Calculated properties

tetragonal BiOI (space group P4/nmm) by r2SCAN+D3(BJ) -> calculated Eg^dir 2.205 eV [experimental value: smallest direct gap = 1.94 eV (298 K, optical absorption)]
trigonal CsAgSnCl₆ (cesium silver tin chloride) (space group P312, trigonal), +6.75% [112̄0]/[11̄00] shear strain by r2SCAN0 -> calculated Eg^dir 4.342 eV
rhombohedral CsBrF₆ (space group R3̄m, rhombohedral), +1.5% uniaxial deformation along [0001] by DFT (PBEsol) -> calculated Eg^dir 3.923 eV
tetragonal NaGaTe₂ (sodium gallium telluride) (space group P4̄m2, tetragonal), -0.5% biaxial strain parallel to (001) by HSE06 hybrid DFT -> calculated Eg^dir 1.227 eV, median energy of optical transitions 5.374 eV, energy difference ΔE with respect to the unstrained lattice 0.334 meV atom⁻¹, half-trace of the in-plane stress tensor (compression negative) -0.258 GPa
cubic KTaO₃ (potassium tantalum oxide) (space group Pm3̄m, cubic), initially P4mm by BEEF-vdW (remark: doubtful: the cell's symmetry or starting geometry may have kept it from a lower structure) -> calculated Eg^dir 2.816 eV [experimental value: smallest direct gap = 4.35 eV (single crystal, spectroscopic ellipsometry)]
Y3ScO6 (space group R-3), +1.5% biaxial strain in the (10-10) plane by r2SCAN meta-GGA -> calculated Eg^dir 5.013 eV
2H-YCuO₂ by HSE06 hybrid DFT -> calculated Eg^dir 4.057 eV
tetragonal ZnAl₂Se₄ (zinc aluminum selenide) (space group I4̄2m, tetragonal) by DFT (PBEsol) -> calculated Eg^dir 2.009 eV [experimental value: ZnAl2Se4 (I-4): band gap = 3.5 eV (single crystal, 298 K)]
orthorhombic Ti₂N₂O (space group Cmc2₁, orthorhombic) by HSE06 hybrid DFT -> calculated Eg^dir 3.304 eV
wurtzite CdSe, +1.2% uniaxial deformation along [11̄00] by r2SCAN meta-GGA -> calculated Eg^dir 1.075 eV [experimental value: unstrained CdSe (wurtzite, P63mc): band gap = 1.73 eV]
hexagonal NaO (sodium oxide) (space group P6₃/mmc, hexagonal), P = 4.5 GPa by HSE06 hybrid DFT -> calculated Eg^dir 4.184 eV
CdInSbTe (space group R3m) by HSE06 hybrid DFT -> calculated Eg^dir 0.765 eV
MgTiN2 (space group Pmmn) by RS-DDH -> calculated Eg^dir 1.563 eV
CsKCdS2 (space group P3m1) by HSE06 hybrid DFT -> calculated Eg^dir 1.734 eV
zinc-blende ZnSe (space group F-43m), +3% uniaxial strain along [001] by evGW0@PBEsol -> calculated Eg^dir 2.419 eV [experimental value: unstrained ZnSe (cubic, F-43m): band gap = 2.67 eV (300 K)]
Cd2Bi2O7 (space group C2/m) by HSE06 hybrid DFT -> calculated Eg^dir 1.484 eV
SrPbN2 (space group I-42d) by DD-PBE0 -> calculated Eg^dir 1.132 eV
Sc2H2FBr3 (space group P3m1) by HSE06+D3 -> calculated Eg^dir 4.104 eV
monoclinic ScCuSSe (space group C2/m, monoclinic) by HSE06 hybrid DFT -> calculated Eg^dir 1.843 eV
LiBaAs (space group P-6m2) by LDA (VWN)+SOC -> calculated Eg^dir 0.481 eV
trigonal LuTiSbO₆ (space group P312, trigonal), at the lattice parameters of LuHfSbO₆ by vdW-DF2 -> calculated Eg^dir 2.000 eV
Pb3SnMgTe5 (space group R3m), -2% uniaxial strain along [11-20] by N12-SX -> calculated Eg^dir 1.023 eV
trigonal InAl₂P₂As (space group P3m1, trigonal), at the lattice parameters of GaAl₂P₂As by ωB97X -> calculated Eg^dir 7.547 eV
monoclinic Sc₅InN₆ (scandium indium nitride) (space group P2/m, monoclinic) by HSEsol -> calculated Eg^dir 1.497 eV